{"compound": "VFe2AlB4", "space_group": "Pmmm", "method": "r2SCAN meta-GGA", "enthalpy of formation [eV/atom]": -0.5}
{"compound": "ZnSnSb2", "space_group": "I-42d", "system": "at 300 K", "experimental value": "thermal conductivity 4.1 W/(m K) (polycrystal, 85% dense, 295 K, less the electrons' part, laser flash)", "method": "r2SCAN+rVV10", "κL along a [W/m-K]": 12, "phonon thermal conductivity along b [W/m-K]": 12, "κ_lat (c axis) [W/m-K]": 11}
{"compound": "K2CdTiO4 (potassium cadmium titanium oxide)", "space_group": "I-4, no. 82", "method": "r2SCAN meta-GGA", "unit-cell parameter a [Å]": 5.907, "c-axis lattice parameter [Å]": 7.943, "crystallographic density Dx [g/cm³]": 3.625, "mean nearest-neighbour (NN) spacing [Å]": 2.094, "shortest O–X distance (X in the first shell) [Å]": 1.825, "longest O–X distance (X = first-shell neighbor) [Å]": 1.825}
{"compound": "In4ICl3", "space_group": "Cmmm", "method": "r2SCAN+rVV10 shifted to the HSE06 gap", "calculated energy difference ΔE (absorption onset minus band gap) [eV]": 0.29, "threshold energy for direct absorption of 10 per micrometer [eV]": 2.62, "direct optical absorption coefficient α at λ = 589 nm [per μm]": 4.5, "limiting efficiency of a 0.5-micrometre-thick solar cell based on the direct absorption spectrum [%]": 24.2}
{"compound": "La-Pd-Sn compound LaPd2Sn", "space_group": "Pnma, no. 62", "method": "r2SCAN meta-GGA", "electric field gradient (EFG) Vzz at lanthanum nuclei [×10²¹ V/m²]": 3.37, "ηQ(La)": 0.17, "absolute value of eQV_zz/h at the lanthanum nucleus [MHz]": 16.8, "position of the highest-frequency peak in the lanthanum NQR spectrum [MHz]": 3.59, "electric field gradient (EFG) Vzz at palladium nuclei [×10²¹ V/m²]": 9.06, "ηQ(Pd)": 0.91}
{"compound": "BaGe4O9", "space_group": "P321, no. 150", "system": "C dopant on an O site (CO), Wyckoff position 6g (0.25, 0.51, 0.33), chemical potential limit giving the lowest defect formation energy", "method": "r2SCAN with HSE06 band edges", "remark": "further charges may be stable; The perfect crystal gains by a distortion that a defect or a carrier set off in another calculation, so it is probably unstable at 0 K, and these numbers are for the undistorted form", "defect formation energy at the valence band maximum (q = 0) [eV]": 3.84, "defect formation energy at the valence band maximum (q = -1) [eV]": 7.86}
{"compound": "ScRhCuAu", "space_group": "Pmmm", "method": "r2SCAN meta-GGA", "remark": "metallic, and in good metals electrons carry most of the heat", "electronic thermal conductivity from the Wiedemann–Franz law at 300 K [W/m-K]": 90, "Pugh's ratio B/G": 2.33, "longitudinal sound velocity vL [km/s]": 4.76, "transverse speed of sound [km/s]": 2.49, "mean sound speed [km/s]": 2.78, "TD [K]": 334, "κ_min [W/m-K]": 0.88}
{"compound": "Ta2NbCN2", "space_group": "P3m1, no. 156", "system": "Zr dopant on a Nb site (ZrNb), site fraction 1/4", "method": "GGA-PBEsol", "ΔE_sub [eV]": 0.3}
{"compound": "Ta(100) on top of Ni3B(001)", "method": "r2SCAN+rVV10", "work of separation W_sep [J/m^2]": 5.45, "shortest film–substrate distance [Å]": 2.28, "Φ(film) − Φ(substrate) [eV]": -1.32}
{"compound": "LaAu2Al5", "space_group": "Immm", "method": "r2SCAN meta-GGA", "bulk resistivity times mean free path along the axis where the product is largest [×10⁻¹⁶ Ω m²]": 22.9}
{"compound": "Ti-Rh-Au compound Ti2Rh2Au", "space_group": "P4/mbm, no. 127", "method": "r2SCAN meta-GGA", "interband ε2 averaged over 800–2500 nm": 42}
{"compound": "Ba3MgNb2O9(10-12) on top of AgCoO2(10-10)", "method": "r2SCAN+rVV10", "work of separation W_sep [J/m^2]": 1.32, "shortest film–substrate distance [Å]": 1.94, "dipole-induced potential shift at the interface [eV]": -0.80}